First-principles data

DFT (PBEsol) predicts that Fe7Ni2 (P-3m1) has a volume of 11.1 Å³/atom.
r2SCAN meta-GGA predicts that Cr1 Mg2 Rh3 (#65) has an elastic constant (C44) of 94.3 GPa, an elastic constant (C55) of 95.6 GPa and an elastic constant (C66) of 59.2 GPa.
DFT (PBEsol) predicts that the (100) surface of SrRuGe3 (I4mm) (8.9 Å film) has a surface energy of 1.03 J/m2.
r2SCAN+rVV10 gives Ba1 Cu1 La1 Se3 (#63) a mean Bader charge (Ba) of 1.46 e, a mean Bader charge (La) of 1.81 e, a mean Bader charge (Cu) of 0.29 e and a mean Bader charge (Se) of -1.19 e.
r2SCAN meta-GGA predicts that O6 Ru1 V1 Y1 (#13) has a net magnetic moment of 0.00 μB/atom.
r2SCAN+rVV10 and r2SCAN gives Ga2Se3 (I41md) an elastic constant (C11) of 73.9 GPa, an elastic constant (C12) of 14.6 GPa, an elastic constant (C13) of 11.4 GPa, an elastic constant (C33) of 47.1 GPa, an elastic constant (C44) of 21.0 GPa and an elastic constant (C66) of 6.5 GPa.
r2SCAN meta-GGA predicts that La2 Ni1 (#189) has a mean Bader basin volume (La) of 26.9 Å³ and a mean Bader basin volume (Ni) of 27.1 Å³.
r2SCAN meta-GGA predicts that Cu3 In2 Pd1 Zr2 (#115) has a bulk modulus of 135 GPa.
DFT (PBEsol) gives Bi1 Hg1 O1 Se1 (#5) a lowest optical phonon at the zone centre (negative if imaginary) of 22.45 cm⁻¹ and a long-wavelength refractive index (mean over directions) of 3.501.
r2SCAN meta-GGA gives La2 S5 U1 (#62) an other spins edge below the valence band top of 1.01 eV and an other spins edge above the conduction band bottom of 0.35 eV.
r2SCAN meta-GGA gives TiRh2Zn (P4/mmm) a volume of 13.8 Å³/atom.
r2SCAN with HSE06 band edges predicts that vanadium incorporated on the Ca sublattice in dicalcium hexaborate (#14) (Wyckoff site 4e at 0.42, 0.16, 0.64, growth conditions giving the lowest defect formation energy) has a formation energy with Fermi level in mid gap of 0.93 eV.
r2SCAN meta-GGA predicts that As4 Au1 La2 Ni3 (#115) has a mean Bader charge (La) of 1.60 e, a mean Bader charge (Ni) of -0.09 e, a mean Bader charge (Au) of -0.55 e and a mean Bader charge (As) of -0.59 e.
G0W0@r2SCAN gives O7 Pd2 Y2 (#227) a least direct gap by G0W0 from r2SCAN of 2.79 eV and an excess of the least direct gap over the band gap by G0W0 from r2SCAN of 0.38 eV.
vdW-DF3-opt2 predicts that β-brass (CuZn) (Pm-3m) has an isotropic shear modulus of 31.9 GPa, an isotropic Young's modulus of 88.1 GPa, an isotropic Poisson's ratio of 0.381, an elastic constant C11 of 130 GPa, an elastic constant C12 of 120 GPa and an elastic constant C13 of 120 GPa. Measurements on it find a shear modulus of 36.9 GPa (298 K, Hill average of single-crystal elastic constants, ultrasonic), a Poisson's ratio of 0.356 (298 K, adiabatic, Hill average of single-crystal elastic constants, ultrasonic), a C11 of 129 GPa (298 K, adiabatic) and a C12 of 109.7 GPa (experiment). Measurements on CuZn (bcc) find a Young's modulus of 98.067 GPa (polycrystal).
r2SCAN meta-GGA predicts that Ca1 F2 K1 Mg5 Na1 O22 Si8 (#5) has a field gradient Vzz (K) of -3.31 ×10²¹ V/m², a field gradient's asymmetry (K) of 0.78, a quadrupole coupling size (K) of 4.82 MHz, a highest NQR line (K) of 2.64 MHz, a field gradient Vzz (Na) of -1.01 ×10²¹ V/m² and a field gradient's asymmetry (Na) of 0.92.
r2SCAN meta-GGA gives Mo2 Nb3 W2 (#166) a nearest neighbours (W–Mo) of 2.75 Å, a nearest neighbours (Nb–Nb) of 2.76 Å and a nearest neighbours (Nb–Mo) of 2.77 Å.
r2SCAN+rVV10 predicts that B1 NdTe(100) on a FeSi-type PdGa(100) substrate has a work of separation of 1.40 J/m², a shortest distance across of 2.71 Å and a contact potential of -1.15 eV.
r2SCAN+rVV10 gives a randomly mixed alloy of Ba4GeAs2P2 (#218) a mean nearest neighbour distances (Ge–As) of 2.49 Å and a mean nearest neighbour distances (Ge–P) of 2.37 Å.
HSE06+D3 predicts that PtS2 (P-3m1) has a calculated band gap of 0.70 eV. When it is measured, the band gap is 0.95 eV (layer-type structure).
r2SCAN+rVV10 with HSE06 band edges predicts that monolayer WSi2N4 on As(0001) (remark: this method failed a lab check: a barrier's change between two contacts, against spectra) has an electron barrier of 1.509 eV and a hole barrier of 1.185 eV.
r2SCAN meta-GGA predicts that Pt9Ga2Sb (P4/mmm) has a unscreened plasma energy of free electrons of 2.41 eV, a least unscreened plasma energy over polarisations of 2.12 eV, a lowest plasmon of 22.96 eV, a sunlight absorbed by an opaque piece of 42 %, a daylight through a 10 nm film of 10 % and a width of hyperbolic range of 0.00 eV.
r2SCAN+rVV10 gives the (01-1) surface of C20H32CdN4O6S2 (P-1) (ending in H (out of C2O2NH2) over H, 2 H (out of NH2), C2H (out of C3H3), CH2 (out of C3H3), N (out of NH2), 3 H, H, H, C2O2NH (out of C2O2NH2) and C2OH2, from the bulk band edges) a surface ionization energy of 5.25 eV.
DFT-LDA gives Se1 Zr1 (#194) a volume of 18.9 Å³/atom.